A random alloy of (Ag$_{x}$Cu$_{1-x}$)$_{2}$ZnSiS$_{4}$ (x = 0.375) (space group Pc) was studied in r2SCAN, where its formation energy from the elements equals -0.64 eV/atom.
The $\mathrm{Cl_{S}}$ defect in Ba$_{2}$TiS$_{4}$ (space group P2$_{1}$/m) (atomic position 2e: 0.63, 0.25, 0.95) was studied in r2SCAN+rVV10 with HSE06 band edges (remark: further charges may be stable), where its full width at half maximum of the emission band at 300 K for hole capture at charge 0 equals 0.42 eV.
SmCuAl (space group P$\bar{6}$2m) was studied in r2SCAN, where its bulk modulus B equals 82 GPa.
La$_{4}$Zn (space group I4/mmm) was studied in r2SCAN, where its bulk modulus B equals 32 GPa.
In$_{2}$TiO$_{5}$ (space group Cmcm) was studied in r2SCAN, where its shortest Ti–O bond length equals 1.84 Å and its shortest In–O bond length equals 2.07 Å.
Within r2SCAN, Y$_{3}$Pd$_{4}$Si$_{4}$ (space group Immm) is found to have a formation energy from the elements of -0.98 eV/atom.
Within PBEsol+D3, K4H2ClBr (space group P2/m) (+1.5% biaxial strain in the (001) plane) is found to have a theoretical bandgap of 3.68 eV.
Within r2SCAN+rVV10, CuMnSn$_{2}$Te$_{5}$ (space group Cmc2$_{1}$) is found to have a μ$_{0M}$ of 0.14 T and a spin polarization at E$_{F}$ of 35 %.
L1₂-ordered Pt$_{3}$Ag (+0.8% biaxial strain parallel to (001)) was studied in HSE06, where its V/N equals 15.6 Å^3/atom. In experiments on unstrained Pt3Ag (Pm-3m), the volume is 14.83 Å³/atom (diffraction).
Within r2SCAN, Rh$_{5}$CuAl$_{4}$ (space group P4/mmm) is found to have an optical absorption per unit volume of a small spherical particle in water between 400 and 700 nm of 17 μm²/μm³ and an optical absorption per unit volume of a small spherical particle in water between 700 and 1350 nm of 5.4 μm²/μm³.
Within SCAN, GaBN$_{2}$ (space group P$\bar{4}$m2) (uniaxially strained by +2% along [110], zero transverse strain) (remark: doubtful: the result may have an error that comes from the set-up or the analysis) is found to have a hole effective mass m$_{h}$* harmonically averaged over directions of 0.545 m0.
BeCdO2 (space group I-42d) was studied in PBEsol, where its lowest Γ-point phonon frequency excluding acoustic modes (imaginary reported as negative) equals 118.7 cm^-1, its average high-frequency dielectric constant equals 4.758, its n$_{∞}$ (orientational average) equals 2.181 and its double refraction (n$_{e}$ − n$_{o}$) equals -0.021.
ordered Ba$_{0.8}$Ca$_{0.2}$Se (space group R$\bar{3}$m) was studied in r2SCAN+rVV10, where its bulk modulus B equals 43 GPa.
Within r2SCAN+U, Mn$_{7}$(PO$_{4}$)$_{6}$ (space group P$\bar{1}$) is found to have an effective electron mass at 4° to the a direction of 0.95 m0, an electron effective mass at 17° from the normal to the ab plane of 3.3 m0 and an effective electron mass at 2° to the b* axis of 37 m0.
Within r2SCAN, NbPt$_{3}$ (space group Pmmn) is found to have an average QTAIM atomic volume of Nb of 11.7 Å3 and an average QTAIM atomic volume of Pt of 17.0 Å3.
Within r2SCAN, InBSb$_{2}$ (space group P$\bar{4}$m2) (+2% uniaxial strain parallel to [100]) (remark: without LO-TO splitting) is found to have a top zone-centre optical mode of 492 cm^-1.